[DFT (r2SCAN)] Pd6CuIn3 (P21/m): energy above the hull (EAH) = 58 meV per atom, cohesive energy Ec = 4.03 eV atom⁻¹, density of states at the Fermi level = 0.31 per eV per atom, bare Sommerfeld coefficient = 7.4 mJ/(mol K²), mass density = 10.85 g cm⁻³
[DFT (r2SCAN)] Ba2PdGa2 (C2/m): energy above the hull (EAH) = 74 meV per atom, cohesive energy Ec = 3.31 eV atom⁻¹, density of states at the Fermi level = 0.69 per eV per atom, bare Sommerfeld coefficient = 8.20 mJ/(mol K²), mass density = 5.89 g cm⁻³
[DFT (r2SCAN)] Lu6Co30P19 (P-6): energy above the hull (EAH) = 6 meV per atom, cohesive energy Ec = 4.99 eV atom⁻¹, density of states at the Fermi level = 0.32 per eV per atom, bare Sommerfeld coefficient = 41.2 mJ/(mol K²), mass density = 8.79 g cm⁻³
[DFT (r2SCAN)] Pd5Bi4 (I4/m): energy above the hull (EAH) = 71 meV per atom, cohesive energy Ec = 3.51 eV atom⁻¹, density of states at the Fermi level = 0.51 per eV per atom, bare Sommerfeld coefficient = 10.80 mJ/(mol K²), mass density = 10.97 g cm⁻³, ΔEf with SOC = -0.164 eV atom⁻¹
[DFT (r2SCAN)] WNiIr2 (Pmmm): energy above the hull (EAH) = 101 meV per atom, cohesive energy Ec = 6.91 eV atom⁻¹, density of states at the Fermi level = 0.84 per eV per atom, bare Sommerfeld coefficient = 7.96 mJ/(mol K²), mass density = 18.94 g cm⁻³, ΔEf with SOC = -0.195 eV atom⁻¹
[DFT (r2SCAN)] Ba5CaMg6 (Immm): energy above the hull (EAH) = 36 meV per atom, cohesive energy Ec = 1.92 eV atom⁻¹, density of states at the Fermi level = 0.85 per eV per atom, bare Sommerfeld coefficient = 24.1 mJ/(mol K²), mass density = 3.02 g cm⁻³
[DFT (r2SCAN)] Cr12P7 (P-6): energy above the hull (EAH) = 32 meV per atom, cohesive energy Ec = 3.86 eV atom⁻¹, density of states at the Fermi level = 0.39 per eV per atom, bare Sommerfeld coefficient = 17.3 mJ/(mol K²), mass density = 5.75 g cm⁻³
[DFT (r2SCAN)] CaLa3Sn2 (Ibam): energy above the hull (EAH) = 18 meV per atom, cohesive energy Ec = 4.13 eV atom⁻¹, density of states at the Fermi level = 0.38 per eV per atom, bare Sommerfeld coefficient = 5.40 mJ/(mol K²), mass density = 5.65 g cm⁻³, ΔEf with SOC = -0.738 eV atom⁻¹
[DFT (r2SCAN)] Rh2FeAl (P4/mmm): energy above the hull (EAH) = 6 meV per atom, cohesive energy Ec = 5.50 eV atom⁻¹, density of states at the Fermi level = 0.27 per eV per atom, bare Sommerfeld coefficient = 2.52 mJ/(mol K²), mass density = 9.06 g cm⁻³
[DFT (r2SCAN)] Fe3Ir (Pmmn): energy above the hull (EAH) = 159 meV per atom, cohesive energy Ec = 5.28 eV atom⁻¹, density of states at the Fermi level = 0.69 per eV per atom, bare Sommerfeld coefficient = 6.52 mJ/(mol K²), mass density = 11.92 g cm⁻³, ΔEf with SOC = -0.005 eV atom⁻¹
[DFT (r2SCAN)] Sr2Au4InGe3 (P-4m2): energy above the hull (EAH) = 8 meV per atom, cohesive energy Ec = 3.67 eV atom⁻¹, density of states at the Fermi level = 0.38 per eV per atom, bare Sommerfeld coefficient = 8.9 mJ/(mol K²), mass density = 9.68 g cm⁻³, ΔEf with SOC = -0.557 eV atom⁻¹
[DFT (r2SCAN)] HfCu (P4/nmm): energy above the hull (EAH) = 24 meV per atom, cohesive energy Ec = 5.28 eV atom⁻¹, density of states at the Fermi level = 0.54 per eV per atom, bare Sommerfeld coefficient = 2.56 mJ/(mol K²), mass density = 12.05 g cm⁻³, ΔEf with SOC = -0.156 eV atom⁻¹
[DFT (r2SCAN)] Cu2F3 (Imm2): energy above the hull (EAH) = 134 meV per atom, cohesive energy Ec = 3.60 eV atom⁻¹, density of states at the Fermi level = 0.46 per eV per atom, bare Sommerfeld coefficient = 5.45 mJ/(mol K²), mass density = 4.95 g cm⁻³
[r2SCAN+rVV10] Y6SnP2Te3 (C2/m): energy above the hull (EAH) = 31 meV per atom, cohesive energy Ec = 5.31 eV atom⁻¹, density of states at the Fermi level = 0.36 per eV per atom, bare Sommerfeld coefficient = 10.2 mJ/(mol K²), mass density = 5.62 g cm⁻³, ΔEf with SOC = -1.624 eV atom⁻¹
[DFT (r2SCAN)] TaRuSi (Pnma): energy above the hull (EAH) = 0.0 meV per atom, cohesive energy Ec = 7.02 eV atom⁻¹, density of states at the Fermi level = 0.63 per eV per atom, bare Sommerfeld coefficient = 4.47 mJ/(mol K²), mass density = 11.76 g cm⁻³, ΔEf with SOC = -0.711 eV atom⁻¹ [expt.: TaRuSi (Ima2): Sommerfeld coefficient 7.86 mJ/(mol K²) (at low temperatures, from the heat capacity, on a polycrystal)]
[DFT (r2SCAN)] Y4SiPS2 (P2/m): energy above the hull (EAH) = 15 meV per atom, cohesive energy Ec = 5.68 eV atom⁻¹, density of states at the Fermi level = 0.21 per eV per atom, bare Sommerfeld coefficient = 4.00 mJ/(mol K²), mass density = 4.36 g cm⁻³